Within HSE06, IrRhZnSn (space group F-43m) (on the lattice of IrRhZnGa) is found to have a density of states within about 0.2 eV of the Fermi energy of 0.293 states/eV per atom and an average Fermi velocity of 5.853 10⁵ m/s. C incorporated on the O sublattice next to Ga incorporated on the Si sublattice in alpha-quartz silica was studied in HSE06 (remark: C_O–Ga_Si(-3) may not be converged; C_O–Ga_Si can rearrange into a lower defect), where its Eb (energy released on pairing) for C_O²⁻ + Ga_Si⁻ → (C_O-Ga_Si)³⁻ equals -1.43 eV. Within r2SCAN, Hf₆MnAl₂ (space group P6̄2m) is found to have a N_5d(EF) of Hf in states/(eV·Hf atom) of 0.94, a N_3d(EF) of Mn in states/(eV·Mn atom) of 0.82 and a N_3p(EF) of Al in states/(eV·Al atom) of 0.33. Within r2SCAN, orthorhombic lead(II) oxide (temperature: 300, carriers: electrons, doping: 19) is found to have a Fröhlich scattering rate for electrons in the pristine material at 300 K of 54.1 per ps, a deformation potential Ξ of the conduction band of 1.1 eV and an ε∞ (AMSET input) of 6.2. Within r2SCAN, La₄NiPt₃Si₄ (space group C2) is found to have a density of states within about 0.4 eV of the Fermi energy of 0.637 states/eV per atom, an ω_max(Γ) of the simulation cell of 324.6 cm-1 and an enthalpy of mixing ΔH_mix from the I41md end members LaNiSi and LaPtSi of -0.135 meV/atom. Within HSE06, NaTlFe2Se4 (space group C2) is found to have a magnetic moment of 0.00 μB per atom. Within B3LYP, AgVO₂(IO₃)₂ (space group Pccn) (using the r²SCAN-relaxed structure) (remark: it relaxed far from the starting structure) is found to have a calculated lowest direct bandgap of 2.98 eV. Within HSE06, Hf₂AlGe₄ (space group P4̄m2) is found to have a density of states within about 0.4 eV of the Fermi energy of 0.224 states/eV per atom. MgMnScS₄ (space group C2/c) was studied in r2SCAN, where its DOS effective mass md* of the conduction band equals 1.3 m0, its effective density of states for electrons at T = 300 K equals 3.8e+19 cm⁻³, its energy offset of the next same-spin conduction band equals 1.40 eV, its effective mass of a hole (m*h) equals 2.0 m0, its density-of-states mass md* for holes equals 3.9 m0 and its valence-band effective DOS at 300 K equals 2e+20 cm⁻³. Within r2SCAN shifted to the HSE06 gap, potassium iodate (space group R3) is found to have a zero-frequency electronic refractive index of 1.86, a clamped-ion dielectric permittivity ε(∞) of 3.47, a RI at 589 nm of 1.91, a long-wavelength birefringence of 0.169, a Δn(589 nm) of 0.193 and a Vd of 23. When KIO3 (triclinic, P1) is measured, the refractive index is 1.8317 (single crystal, at 589 nm, middle principal value, 298 K). calcium hydroxide (space group C2/c) was studied in r2SCAN, where its average Bader volume per Ca atom equals 11.8 Å³, its average Bader volume per O atom equals 15.9 Å³ and its average Bader volume per H atom equals 2.4 Å³. Within r2SCAN+SOC, hole-type charge carriers in Cd₄Te₂SeS (space group I4̄2m) (remark: The undoped crystal's own electrons and holes change the coefficient by 10 μV/K or more up to 10¹⁸ per cm³ at 900 K, and the second set's often at heavier doping and lower temperature too. Those values hang on the gap, and on giving electrons and holes the same relaxation time. r2SCAN usually makes a gap too narrow. HSE06 gives these bands a gap of 1.16 eV) is found to have a peak relaxation-time-normalized power factor at 300 K with S at least 100 μV K⁻¹ in absolute value of 5.5 ×10¹⁰ W/(m K² s) and a peak relaxation-time-normalized power factor at 600 K with S at least 100 μV K⁻¹ in absolute value of 22 ×10¹⁰ W/(m K² s). Within r2SCAN+U, LiCu₂BP₂O₈(OH)₂ (space group P2₁2₁2₁) is found to have a Vzz at the Li nucleus of 0.074 ×10²¹ V/m², an asymmetry parameter of the electric field gradient at Li of 0.18, a Li quadrupolar coupling constant CQ (absolute value) of 0.071 MHz, a Li NQR frequency ν_NQR (highest line) of 0.036 MHz, a Vzz at the B nucleus of -0.21 ×10²¹ V/m² and an asymmetry parameter of the electric field gradient at B of 0.50. Within DD-RSH-CAM with spin-orbit coupling, KTaO3 (space group Pm-3m) is found to have a calculated VBM–CBM gap of 4.43 eV. Experiment gives it a band gap of 3.6 eV (powder, diffuse reflectance absorption spectroscopy). Li incorporated on the Ca sublattice in Ca₂PdO₄ (space group Pbam) was studied in r2SCAN with HSE06 band edges (remark: further charges may be stable), where its FWHM at 300 K of the luminescence from electron capture by a centre of charge 0 equals 0.44 eV. Within r2SCAN, PdGe₂ (space group Pnnm) is found to have a ⟨ε2^inter⟩ (800–2500 nm) of 25.